| formula | space group | system | method | remark | result | lab value |
|---|---|---|---|---|---|---|
| WPdNi2Ge2 | P4mm | - | DFT-PBEsol | - | lowest zone-centre optic mode frequency (negative when imaginary) 89.30 cm⁻¹ | - |
| C22H24N2NiO8 | P-1 | - | r²SCAN+rVV10 | - | per-atom electron population of the occupied N(2p) states 3.6; VBM-referenced center of mass of the occupied N 2p partial DOS -5.03 eV; per-atom electron population of the occupied H(1s) states 0.6; VBM-referenced center of mass of the occupied H 1s partial DOS -6.57 eV; per-atom electron population of the occupied Ni(3d) states 8.3; VBM-referenced center of mass of the occupied Ni 3d partial DOS -1.25 eV | - |
| TaNb<sub>5</sub>Te<sub>8</sub> | Pm | - | DFT-r2SCAN | - | volume 26.4 Å³ per atom | - |
| La4IrAsTe2 | P2/m | - | r²SCAN+rVV10 | - | mass per unit volume 7.17 g/cm3 | - |
| ScTa<sub>3</sub>Mn<sub>8</sub> | Cm | - | DFT-r2SCAN | - | elastic modulus c<sub>11</sub> 229 GPa; elastic modulus c<sub>12</sub> 26.8 GPa; elastic modulus c<sub>13</sub> 43.3 GPa; elastic modulus c<sub>22</sub> 223 GPa; elastic modulus c<sub>23</sub> 13.3 GPa; elastic modulus c<sub>33</sub> 231 GPa | - |
| IrCo5Ag2 | Amm2 | +0.5% uniaxial strain along [001] | PBEsol+DMFT | - | long-time d-shell moment in the paramagnet (maximum over sites) 1.569 μ_B; max. instantaneous d moment 1.845 μ_B | - |
| RhGe | Pnma | - | PET-MAD (a learned potential that was trained on r²SCAN), at its own relaxed structure and not DFT's | - | volume 15.3 Å³ per atom | volume = 15.01 Å³/atom (diffraction) |
| Ag2CuSbSe4 | I-42m | - | r²SCAN+SOC | The undoped crystal's own electrons and holes change the coefficient by 10 μV/K or more up to 10²⁰ per cm³ at 300 K, up to 10²¹ at 600 K and up to 10²¹ at 900 K, and the second set's often at heavier doping and lower temperature too. Those values hang on the overlap, and on giving electrons and holes the same relaxation time. r2SCAN can close a real gap | σ/τ at zero doping and T = 300 K 18 ×10¹⁸ per Ω m s; σ/τ at zero doping and T = 600 K 22 ×10¹⁸ per Ω m s; σ/τ at zero doping and T = 900 K 27 ×10¹⁸ per Ω m s | - |
| amorphous hafnium barium oxide (Ba/(Hf+Ba) = 0.31) | - | - | r²SCAN with HSE06's shift | a learned potential made the glass | calculated Tauc optical gap 5.42 eV; refractive index at a wavelength of 633 nm 1.962 | - |
| zincblende ZnSe | F-43m | vacancy-mediated nitrogen diffusion on the selenium sublattice, charge state -1 | DFT-HSE06 | - | migration barrier in all three dimensions 3.04 eV; highest TS energy among impurity hops 3.04 eV | - |
| Sr3Ga2P4 | Pnnm | - | HSE06+SOC | - | undoped a-axis Seebeck coefficient at 600 K -668 μV K⁻¹; undoped a-axis Seebeck coefficient at 900 K -343 μV K⁻¹; thermopower S (undoped, b direction, 600 K) 527 μV K⁻¹; thermopower S (undoped, b direction, 900 K) 320 μV K⁻¹; thermoelectric power of the undoped crystal parallel to the c axis at 600 K -294 μV K⁻¹; thermoelectric power of the undoped crystal parallel to the c axis at 900 K -262 μV K⁻¹ | - |
| Ca<sub>3</sub>Pd<sub>4</sub>As<sub>4</sub> | Pmmm | - | DFT-r2SCAN | - | per-atom electron population of the occupied Pd(4d) states 9.3; mean energy of the filled palladium 4d states measured from the Fermi level -3.19 eV; per-atom electron population of the occupied As(4s) states 1.7; mean energy of the filled arsenic 4s states measured from the Fermi level -11.46 eV; per-atom electron population of the occupied As(4p) states 4.0; mean energy of the filled arsenic 4p states measured from the Fermi level -3.43 eV | - |